Computed values

HSE06 fit to orders, Monte Carlo run on tetragonal triiron tetraoxide (Fe₃O₄) in #141, transition: Curie finished: Curie temperature from HSE06 energy mapping = 351 K; vs observed: Fe3O4 (Fd-3m): Curie temperature = 858 K
HSE06 fit to orders, Monte Carlo run on orthorhombic titanium vanadium oxide (Ti₂VO₄) in #43, transition: Curie finished: Curie temperature from HSE06 energy mapping = 470 K
HSE06 fit to orders, Monte Carlo run on tetragonal vanadium(III) oxyfluoride (VOF) in #92 finished: Curie temperature from HSE06 energy mapping = 93 K